| crystal | symmetry | case | theory | remark | result | lab value |
|---|---|---|---|---|---|---|
| zirconium silicon telluride (ZrSiTe) | P4/nmm | - | r2SCAN+rVV10 | - | pressure shift rate of the highest-frequency vibrational mode 4.7 cm-1/GPa; Grüneisen parameter of the highest-frequency mode 0.50; lowest mode Grüneisen constant from 50 cm-1 upwards -0.1; bulk modulus 36 GPa | bulk modulus 40.9 GPa (single crystal, high-pressure single-crystal X-ray diffraction) |
| Zn3KRb4F12 | Im-3m | - | r²SCAN | - | Zn–F nearest-neighbor distance 1.85 Å; K–F nearest-neighbor distance 2.41 Å; Rb–F nearest-neighbor distance 3.01 Å | - |
| Sn2Tl2Pm7Ca5N4 | P2/m | - | r²SCAN | - | formation energy from the elements -1.1 eV atom⁻¹ | - |
| Al5Pd4Hf | P4/mmm | - | r²SCAN | - | 450 nm reflectance 41 %; 550 nm reflectance 50 %; 633 nm reflectance 60 %; 650 nm reflectance 61 % | - |
| ordered Mg0.125Cd0.875O | P3m1 | - | r²SCAN | - | average ħω_LO 57 meV | - |
| Co3Sr2O5 | Cmmm | - | r²SCAN | - | formation energy from the elements -1.8 eV atom⁻¹ | - |
| NaCo(CO3)(SO4) | P1 | - | r2SCAN+U shifted to the HSE06 gap | - | refractive index at 589 nm nearly normal to the ac plane 1.61; principal refractive index at 589 nm (16° from a) 1.77; n at 589 nm along the indicatrix axis 12° from the crystallographic c axis 2.27 | - |
| C8H20Cu2I2N4S4 | P-1 | at 2 GPa | r2SCAN+D3(BJ) | - | mean atomic volume 11 A^3/atom | C8H20Cu2I2N4S4 (P-1) at ambient pressure: volume 12.75 Å³/atom (296 K, diffraction) |
| PtSiP4 | P21/c | - | r²SCAN | - | incompressibility 150 GPa | - |
| CaSiBr6 | R-3 | - | M08-SO | - | calculated minimum direct band gap 5.585 eV | - |
| NaF(100) on top of P(010) | - | - | r2SCAN+rVV10 with HSE06 band edges | - | hole barrier from NaF into P -3.91 eV; electron barrier from P into NaF 4.53 eV | - |
| SiF4 | I-43m | at 6 GPa | HSE06+D3 | without LO-TO splitting | ω_max(Γ) 992 1/cm | - |
| PtRhHf | Imm2 | - | r²SCAN | - | mean atomic volume 17 A^3/atom | - |
| RhNb | P4/mmm | - | r²SCAN | - | lowest antisite pair formation energy 1.27 eV | - |
| Ni2MnSbO6 | P1 | - | r2SCAN+U | - | CBM effective mass 4.00 m0 | - |
| Ba2Cu2UTe5 | C2/m | - | r2SCAN+rVV10 | - | mean Bader effective charge QB of Ba 1.40 e; mean Bader effective charge QB of Cu 0.18 e; mean Bader effective charge QB of U 1.75 e; mean Bader effective charge QB of Te -0.98 e | - |